DFT-r2SCAN predicts that La2PdSn3 (space group Cm) has a plasma energy ħω_p of 1.86 eV, a r.m.s. Fermi speed of 2.67 ×10⁵ m/s, a product of resistivity and mean free path of 40.4 ×10⁻¹⁶ Ω m², an ωp,min of 1.65 eV, a largest intraband plasma frequency of 2.07 eV and a resistivity × MFP along the best axis of 33.6 ×10⁻¹⁶ Ω m².
DFT-r2SCAN predicts that ZrPt2Zn2 (space group I4/mmm) has a plasma energy ħω_p of 5.24 eV, a r.m.s. Fermi speed of 6.55 ×10⁵ m/s, a product of resistivity and mean free path of 12.5 ×10⁻¹⁶ Ω m², an ωp,min of 3.89 eV, a largest intraband plasma frequency of 5.80 eV and a resistivity × MFP along the best axis of 10.3 ×10⁻¹⁶ Ω m².
DFT-r2SCAN predicts that Rh8Zn5B4 (space group Cmmm) has a plasma energy ħω_p of 3.88 eV, a r.m.s. Fermi speed of 5.61 ×10⁵ m/s, a product of resistivity and mean free path of 19.3 ×10⁻¹⁶ Ω m², an ωp,min of 2.77 eV, a largest intraband plasma frequency of 4.88 eV and a resistivity × MFP along the best axis of 12.2 ×10⁻¹⁶ Ω m².
DFT-r2SCAN predicts that Co4InSn6 (space group I-42m) has a plasma energy ħω_p of 3.13 eV, a r.m.s. Fermi speed of 3.93 ×10⁵ m/s, a product of resistivity and mean free path of 21.2 ×10⁻¹⁶ Ω m², an ωp,min of 3.07 eV, a largest intraband plasma frequency of 3.15 eV and a resistivity × MFP along the best axis of 20.8 ×10⁻¹⁶ Ω m².
DFT-r2SCAN gives PdPt2Ag4 (space group R-3m) a plasma energy ħω_p of 6.65 eV, a r.m.s. Fermi speed of 8.32 ×10⁵ m/s, a product of resistivity and mean free path of 9.53 ×10⁻¹⁶ Ω m², an ωp,min of 4.76 eV, a largest intraband plasma frequency of 7.42 eV and a resistivity × MFP along the best axis of 7.56 ×10⁻¹⁶ Ω m².
DFT-r2SCAN predicts that ZnGa2Sn (space group Cmcm) has a plasma energy ħω_p of 7.27 eV, a r.m.s. Fermi speed of 11.4 ×10⁵ m/s, a product of resistivity and mean free path of 11.2 ×10⁻¹⁶ Ω m², an ωp,min of 6.86 eV, a largest intraband plasma frequency of 7.67 eV and a resistivity × MFP along the best axis of 10.2 ×10⁻¹⁶ Ω m².
DFT-r2SCAN gives V3Mo3Ru (space group P2_1/m) a plasma energy ħω_p of 4.96 eV, a r.m.s. Fermi speed of 5.04 ×10⁵ m/s, a product of resistivity and mean free path of 10.8 ×10⁻¹⁶ Ω m², an ωp,min of 4.76 eV, a largest intraband plasma frequency of 5.23 eV and a resistivity × MFP along the best axis of 9.36 ×10⁻¹⁶ Ω m².
DFT-r2SCAN gives Y2Ni3Ge (space group P6_3/mmc) a plasma energy ħω_p of 2.93 eV, a r.m.s. Fermi speed of 3.18 ×10⁵ m/s, a product of resistivity and mean free path of 20.4 ×10⁻¹⁶ Ω m², an ωp,min of 2.32 eV, a largest intraband plasma frequency of 3.88 eV and a resistivity × MFP along the best axis of 14.0 ×10⁻¹⁶ Ω m².
DFT-r2SCAN gives MnFePt2 (space group P4/mmm) a plasma energy ħω_p of 3.94 eV, a r.m.s. Fermi speed of 4.77 ×10⁵ m/s, a product of resistivity and mean free path of 17.2 ×10⁻¹⁶ Ω m², an ωp,min of 3.89 eV, a largest intraband plasma frequency of 3.97 eV and a resistivity × MFP along the best axis of 16.5 ×10⁻¹⁶ Ω m².
In experiments on BaNi2As2 (I4/mmm), the plasma energy is 4.33 eV (roughly, in the basal plane, from the sum rule up to 7,500 cm⁻¹, at 300 K, by optical reflectance, on a single crystal). DFT-r2SCAN predicts that ThCr2Si2-type BaNi2As2 has a plasma energy ħω_p of 4.57 eV, a r.m.s. Fermi speed of 4.79 ×10⁵ m/s, a product of resistivity and mean free path of 11.6 ×10⁻¹⁶ Ω m², an ωp,min of 2.73 eV, a largest intraband plasma frequency of 5.25 eV and a resistivity × MFP along the best axis of 8.92 ×10⁻¹⁶ Ω m².
DFT-r2SCAN gives Y3HfFe8 (space group R3m) a plasma energy ħω_p of 2.71 eV, a r.m.s. Fermi speed of 2.56 ×10⁵ m/s, a product of resistivity and mean free path of 24.1 ×10⁻¹⁶ Ω m², an ωp,min of 2.70 eV, a largest intraband plasma frequency of 2.72 eV and a resistivity × MFP along the best axis of 23.9 ×10⁻¹⁶ Ω m².
DFT-r2SCAN predicts that LaNi2Al (space group R-3m) has a plasma energy ħω_p of 4.72 eV, a r.m.s. Fermi speed of 4.86 ×10⁵ m/s, a product of resistivity and mean free path of 11.7 ×10⁻¹⁶ Ω m², an ωp,min of 3.62 eV, a largest intraband plasma frequency of 5.19 eV and a resistivity × MFP along the best axis of 10.1 ×10⁻¹⁶ Ω m².
r2SCAN+rVV10 predicts that TiSnSe4 (space group P2/m) has a plasma energy ħω_p of 1.89 eV, a r.m.s. Fermi speed of 3.50 ×10⁵ m/s, a product of resistivity and mean free path of 52.7 ×10⁻¹⁶ Ω m², an ωp,min of 1.34 eV, a largest intraband plasma frequency of 2.13 eV and a resistivity × MFP along the best axis of 38.3 ×10⁻¹⁶ Ω m².